pyrite FeS2 (Pa-3): calculated and measured properties

Transverse speed of sound: calculated: AM05 5.39 km/s; revPBE 5.12 km/s; PBEsol 5.369 km/s; LDA 5.48 km/s; PBE+D3 5.33 km/s; OFR2 5.29 km/s; PBE 5.199 km/s; PET-OMAD-S (machine-learned potential) 4.938 km/s; revTPSS 5.27 km/s; rev-vdW-DF2 5.25 km/s; r2SCAN 5.35 km/s; RPBE 5.09 km/s; r²SCAN+D3 5.42 km/s; BEEF-vdW 5.09 km/s | measured: 5.01 km/s (from the shear modulus and density); 5.006 km/s (295 K, Voigt-Reuss-Hill average of measured elastic constants); 5.45 km/s (pyrite); 5.18 km/s (pyrite)
Cohesive energy: calculated: the RPA on formation and cohesion (on r²SCAN's orbitals) 3.8 eV/atom; r2SCAN 4.03 eV/atom; RPA, on the r²SCAN structure 3.8 eV/atom; PBE 4.2 eV/atom; diffusion Monte Carlo, on the r²SCAN structure 3.17 eV/atom; r²SCAN+rVV10 4.26 eV/atom | measured: 1152.1 kJ/mol, or 3.9802 eV per atom (standard enthalpy of atomisation at 298 K); 3.92 eV per atom (pyrite)
Volume: calculated: HSE06 13.28 Å³/atom; LDA 12.31 Å³/atom; vdW-DF 14.19 Å³/atom; PBE+U 17.85 Å³/atom; MACE-MPA-0 (machine-learned potential) 13.25 Å³/atom; B3LYP 14.21 Å³/atom; PBE 13.16 Å³/atom; r²SCAN+rVV10 13.02 Å³/atom; optB86b-vdW 13.01 Å³/atom; BLYP 14.16 Å³/atom; WC 12.77 Å³/atom; revPBE+D3 12.56 Å³/atom; PBEsol 12.61 Å³/atom; revPBE 13.37 Å³/atom | measured: 13.25 Å³/atom (diffraction); 13.24 Å³/atom (diffraction); 13.25 Å³/atom (295 K, diffraction); 13.24 Å³/atom (diffraction)
Grüneisen parameter at 300 K: calculated: PBEsol 1.498; PET-OMAD-S (machine-learned potential) 1.593 | measured: 1.47 (pyrite); 1.5 (at normal volume (V/V0 = 1))
Static dielectric constant: calculated: PBE+U 13; r²SCANh 12.4; HSE06 10.4; HSEsol 11.4; PBE 27.1; r²SCAN0 8.44; r2SCAN 18.5; revPBE+D3 25.8; PBE0 10.1; r²SCAN+D4 18.6; PBEsol 28; revPBE 26.9; r²SCAN+rVV10 18.6; BLYP 25.5 | measured: 26.31 (infrared reflectivity oscillator fit); 24.11
Young's modulus: calculated: HSEsol 348 GPa; r²SCAN+D4 342 GPa; PBE 317.6 GPa; optB88-vdW 308 GPa; optB86b-vdW 330 GPa; revPBE+D3 357 GPa; RPBE 295 GPa; vdW-DF-cx 345 GPa; revTPSS 330 GPa; BLYP 259 GPa; PBEsol 356.6 GPa; LDA 381 GPa; r²SCAN+rVV10 342 GPa; PBE0 310 GPa | measured: 286.8 GPa (pyrite, 298 K, average value)
Entropy at 300 K: calculated: PET-OMAD-S (machine-learned potential) 52.65 J/(K mol FeS2); PBEsol 49.77 J/(K mol FeS2) | measured: 52.9 J/(mol K) (standard entropy, pyrite, 298 K)
Lattice thermal conductivity at 300 K: calculated: Boltzmann equation in r²SCAN 42.59 W/(m K); r2SCAN 42.91 W/(m K); PET-MAD-S 1.6 (machine-learned potential) 34.17 W/(m K); PET-OMat-S (machine-learned potential) 44.74 W/(m K); PBEsol 49.35 W/(m K) | measured: 37.9 W/(m K) (thermal conductivity, pyrite, 273 K); 47.8 W/(m K) (thermal conductivity, single crystal, 295 K)
Pressure slope of the gap: calculated: r2SCAN -13 meV/GPa | measured: -11.3 meV/GPa (pyrite, linear decrease up to 28 GPa)
Longitudinal speed of sound: calculated: PET-OMAD-S (machine-learned potential) 8.027 km/s; BLYP 7.65 km/s; r²SCAN+D4 8.4 km/s; AM05 8.56 km/s; r²SCAN+D3 8.42 km/s; vdW-DF2 7.41 km/s; optB86b-vdW 8.32 km/s; rev-vdW-DF2 8.3 km/s; PBE 8.19 km/s; PBEsol 8.551 km/s; LDA 8.74 km/s; r2SCAN 8.309 km/s; vdW-DF3-opt2 8.34 km/s; PBE+D3 8.41 km/s | measured: 7.9 km/s (pyrite, mean value for mineral)